CsSnFBr2 in P21/m, at 3 GPa by DFT-r2SCAN → min. optical phonon freq. at Γ (imag. as negative) 42.46 cm⁻¹
Hf2Pd in I4/mmm by DFT-r2SCAN → ħω_ph at 50% of cumulative ρ(77 K) 11 meV
C13H20N2O in P-1, H-site vacancy, site 2i at 0.09 0.23 0.51, in equilibrium with the phases into which the crystal would decompose by r2SCAN+rVV10 with HSE06 band edges → formation energy at the VBM for charge state +1 0.70 eV, formation energy at the VBM for charge state 0 1.41 eV, formation energy at the VBM for charge state -1 5.31 eV
non-crystalline SiO (atomic ratio Si:O = 33.3:66.7), La dopant on a Si site by DFT-HSE06 (remark: this method failed its lab check; a learned potential made the glass; HSE06 spreads holes too much in silica) → standard deviation of the (0/-1) charge transition level above the VBM across sites 0.33 eV
SrMgF4 in Cmcm, p-type conduction by r2SCAN + SOC (remark: The holes are so heavy that they may hop rather than move in bands, which the calculation assumes) → 300 K Seebeck coefficient when doped to 1e+18 carriers per cubic centimeter 807 μV/K, 300 K Seebeck coefficient when doped to 1e+19 carriers per cubic centimeter 609 μV/K, 300 K Seebeck coefficient when doped to 1e+20 carriers per cubic centimeter 410 μV/K, 300 K Seebeck coefficient when doped to 1e+21 carriers per cubic centimeter 211 μV/K
Ga2ZrF6 in C2/m by r2SCAN+rVV10 → E_form -2.97 eV atom⁻¹
TaPt9Zn2 in P4/mmm by DFT-r2SCAN → dNN(Pt–Zn) 2.71 angstrom, dNN(Pt–Pt) 2.76 angstrom, dNN(Ta–Pt) 2.76 angstrom
CoSi in Pnma, -0.5% uniaxial strain along [010] by DFT-HSE06 → volume 11.1 Å³/atom
amorphous Ni55Co34Ta11 by DFT-r2SCAN (remark: a learned potential made the glass; some cells are partly ordered) → phonon heat capacity Cv(100 K) in the harmonic approximation 0.196 J/g·K, phonon heat capacity Cv(150 K) in the harmonic approximation 0.260 J/g·K, phonon heat capacity Cv(200 K) in the harmonic approximation 0.291 J/g·K, phonon heat capacity Cv(250 K) in the harmonic approximation 0.308 J/g·K, phonon heat capacity Cv(300 K) in the harmonic approximation 0.319 J/g·K, phonon heat capacity Cv(400 K) in the harmonic approximation 0.329 J/g·K
Ag2Al in Cm by DFT-r2SCAN → 46 component of the elastic stiffness tensor in Voigt notation -2.9 GPa
Ta6MnCo9Si2 in P-3m1 by DFT-r2SCAN → shear modulus μ 137 GPa, Young's modulus 348 GPa
CaMg30HfO32 in P4/mmm by DFT-r2SCAN → DOS(EF) 0.065 per eV per atom
RbVBr3 in P63cm by r2SCAN+U+rVV10 → vibrational free energy F_vib at T = 50 K 19 meV per atom, vibrational free energy F_vib at T = 100 K 11 meV per atom, vibrational free energy F_vib at T = 200 K -18 meV per atom, vibrational free energy F_vib at T = 298 K -60 meV per atom, vibrational free energy F_vib at T = 600 K -231 meV per atom, vibrational free energy F_vib at T = 1000 K -517 meV per atom
C4H6 in C2/m, -2.25% biaxial strain in the (001) plane, other dimensions held by HISS (remark: doubtful) → hole effective mass mh* harmonically averaged over directions 1.146 m₀
SrAl2O(BO3)2 in R32 by DFT-r2SCAN → r2SCAN gap without SOC 5.28 eV
ZrO2 in Pca2_1, Au dopant on a Zr site, in the growth that favours it most by r2SCAN with HSE06 band edges → formation energy at the VBM for charge state +1 2.24 eV, formation energy at the VBM for charge state 0 3.65 eV, formation energy at the VBM for charge state -1 5.23 eV, formation energy at the VBM for charge state -2 8.22 eV, formation energy at the VBM for charge state -3 11.57 eV
Cu2(OH)3Cl in Pnma by DFT-r2SCAN → volume 10.4 Å³/atom [experimental value: volume = 10.48 Å³/atom (diffraction)]
SrCa3Ge2 in Pmc2_1 by DFT-HSE06 → calculated band-gap energy 0.82 eV
beta-Cu2As2O7 by DFT-r2SCAN → me* (DOS) 6.8 m₀, electron effective density of states (Nc) at 300 K 4.4e+20 cm⁻³, energy offset of the next same-spin conduction band 0.00 eV, effective hole mass 4.8 m₀, effective hole mass for density of states calculations 7.6 m₀, 300 K effective density of valence-band states NV 5.2e+20 cm⁻³
Ta3Mo(PO4)6 in R3 by r2SCAN+U → Bader partial charge averaged over Ta sites 3.18 e, Bader partial charge averaged over Mo sites 2.18 e, Bader partial charge averaged over P sites 3.92 e, Bader partial charge averaged over O sites -1.47 e
CuInSe2 (110) [I-42d]/AlAs (110) [F-43m] heterojunction by r2SCAN+rVV10 → valence band offset Ev(film) − Ev(substrate) 0.51 eV
Ca2Ge2Sb in P4/mbm by r2SCAN+rVV10 → principal component of the electric field gradient at the calcium site 1.97 ×10²¹ V/m², asymmetry parameter of the electric field gradient at Ca 0.79, magnitude of the Ca quadrupole coupling constant 1.94 MHz, highest Ca NQR frequency 0.388 MHz, principal component of the electric field gradient at the germanium site -10.7 ×10²¹ V/m², asymmetry parameter of the electric field gradient at Ge 0.38
Ca3Ni7C2 in R-3m by DFT-r2SCAN → PDOS(EF) of calcium 3d orbitals per eV per atom of Ca 0.096, PDOS(EF) of nickel 3d orbitals per eV per atom of Ni 0.35, PDOS(EF) of carbon 2p orbitals per eV per atom of C 0.24
Fe2IrPt in P4/mmm by DFT-r2SCAN → interband imaginary permittivity ε″ at 3 eV 22, interband imaginary permittivity ε″ at 5 eV 7.2
Rb2SiAs2 in Ibam, holes by HSE06 + SOC → (S²σ/τ)_max at T = 300 K subject to abs(S) ≥ 100 μV/K 5.4 ×10¹⁰ W/(m K² s)
Ba2PuPoO6 in C2/m by r2SCAN shifted to the HSE06 gap → refractive index for 589 nm light polarised parallel to the b-axis 2.20, refractive index (589 nm, 10° from c) 2.23, principal refractive index at 589 nm (46° from a) 2.29
LiAgP2 in C2/m by PET-MAD-S 1.6 (machine-learned potential) → B0 38 GPa
Y2V2O7 in Fd-3m by r2SCAN, for the best-conducting or the mean polarisation → threshold energy for interband transitions to give ε″ = 1 (most conductive or averaged polarisation) 0.45 eV
γ-VH2 in Fm-3m, neutral O in an interstitial position, 24-atom cell by DFT (LDA) → density of states within about 0.4 eV of the Fermi energy 0.522 states/eV per atom, total spin moment per cell 0.000 μ_B, highest spin magnetic moment among all atomic sites 0.000 μ_B
SrTiV2O8 in P-3m1 by DFT-r2SCAN → Bader partial charge averaged over Sr sites 1.70 e, Bader partial charge averaged over Ti sites 2.42 e, Bader partial charge averaged over V sites 2.28 e, Bader partial charge averaged over O sites -1.08 e
La2ZnRhO6 in P2_1/c by DFT-r2SCAN → site-resolved magnetic moment (Rh) 0.52 μ_B
AlP (110) [F-43m]/Y2O3 (110) [Ia-3] heterojunction by r2SCAN+rVV10 with HSE06 band edges → valence band offset Ev(film) − Ev(substrate) 3.08 eV, conduction band offset Ec(film) − Ec(substrate) -0.33 eV